Task: estimate the r2SCAN+rVV10 result for CdCs4Sb2Cl12 (R-3m).
Answer: energy offset between the first and second valence bands 0.16 eV

Q: What does r2SCAN with HSE06 band edges give for the point defect Fe_{Sc} in ScKO2 (R-3m)?
A: The ZPL (h⁺ capture at q = -1) is 3.52 eV, the structural relaxation energy after a defect of charge -1 captures a hole is 1.01 eV, the mean phonon energy ħω for hole capture at q = -1 is 59 meV, the S (Huang–Rhys, lower bound) for h⁺ capture at q = -1 is 17.1, the classical activation barrier to radiationless hole capture at a centre of charge -1 is 1.56 eV and the peak photon energy emitted if hole capture by the -1 charge state is radiative is 2.51 eV.

Task: estimate the r2SCAN+rVV10 with HSE06 band edges result for P on As's site in Ca8AsP3I4 (R-3m) (in the growth that favours it most).
Answer: formation energy (charge 0, Fermi level at VBM) 0.01 eV

Task: estimate the r2SCAN result for Hg substituting for Na in juangodoyite Na2CuC2O6 (P21/c) (1 in 8).
Answer: length of lattice vector a 5.581 angstrom, unit-cell parameter b 8.138 angstrom, cell parameter along the c axis 6.183 angstrom, average nearest-neighbor distance at the 6-coordinate dopant site 2.452 angstrom and change in average atomic volume 0.805 %

Task: estimate the r2SCAN shifted to the HSE06 gap result for RhIn3Li4O8 (R-3m).
Answer: energy at which direct absorption first reaches 1 per micrometre 4.12 eV, calculated E_onset − Eg 0.43 eV, energy at which direct absorption first reaches 10 per micrometre 5.59 eV, optical absorption coefficient for vertical transitions at a wavelength of 589 nm 0.00 per μm and ideal PCE at 0.5 μm absorber thickness (direct transitions only) 0.1 %

Q: What does HSE06 give for the Zn_{Al}-Zr_{Al} associate in sapphire (Al2O3) (remark: Zn_Al–Zr_Al(-3) has rearranged away from the named sites; some electrons of Zn_Al–Zr_Al(-3) may be the host's own)?
A: The defect magnetic moment μ in the q = -3 state is 1 μ_B.

Experiment gives NdPO4 (P21/c) b = 6.956 Å (powder X-ray diffraction, on the paper's own axes).
Q: What does r2SCAN give for monoclinic NdPO4?
A: The length of lattice vector a is 6.405 angstrom, the unit-cell parameter b is 6.981 angstrom, the cell parameter along the c axis is 8.149 angstrom and the crystallographic angle β is 126.15 °.

Q: What does r2SCAN+U+rVV10 give for C2H14F2Fe2N2O10S2 (P-1)?
A: The Pugh's ductility index (B/G) is 2.11, the longitudinal sound velocity is 5.12 km/s, the sound velocity vT (shear mode) is 2.76 km/s, the Debye-averaged speed of sound is 3.08 km/s, the Debye temperature is 445 K and the κph,min is 1.4 W m-1 K-1.

Task: estimate the r2SCAN+U result for IrCoLa2O6 (P21/c).
Answer: magnetic moment 0.40 μ_B/atom

Task: estimate the r2SCAN with HSE06 band edges result for the point defect V_{S} in Al2CS (P-4m2) (at the chemical potential limit most favorable to the defect) (remark: further charges may be stable).
Answer: formation energy (charge +2, Fermi level at VBM) -0.14 eV and formation energy (charge +1, Fermi level at VBM) 0.71 eV

Q: What does r2SCAN+rVV10 shifted to the HSE06 gap give for Rb2KHg2Cl7 (I4/mmm)?
A: The refractive index in the long-wavelength limit is 1.83, the high-frequency dielectric constant is 3.34, the index of refraction at 589 nm is 1.90, the birefringence Δn at long wavelengths is 0.002, the birefringence Δn at 589 nm is 0.009 and the energy at which direct absorption first reaches 1 per micrometre is 3.01 eV.

Task: estimate the r2SCAN result for MoTaSr2O6 (P21/c).
Answer: Curie–Weiss temperature -428 K

Task: estimate the r2SCAN result for AuCu (Pmma).
Answer: real part of the dielectric function at 633 nm -10 and imaginary relative permittivity (2nk) at 633 nm 8.7

Q: What does HSE06 give for 4H-Ge ([0001] axis strained uniaxially by +1%)?
A: The calculated band gap Eg is 0.51 eV.

Q: What does r2SCAN give for Al3Ni2Ru (P4/mmm)?
A: The DOS within ~0.2 eV of EF is 0.333 states/eV per atom, the ħω_p (directional average) is 5.279 eV, the ab-plane unscreened plasma frequency is 5.900 eV, the Drude ħω_p (c-axis component) is 3.737 eV, the orientation-averaged ρλ product is 11.71 10⁻¹⁶ Ω m² and the in-plane ρ0 × λ (⊥ c) is 9.171 10⁻¹⁶ Ω m².

Task: estimate the r2SCAN result for AlAg2BS4 (I-4) (+0.75% (001) biaxial strain).
Answer: static dielectric constant ε0 8.6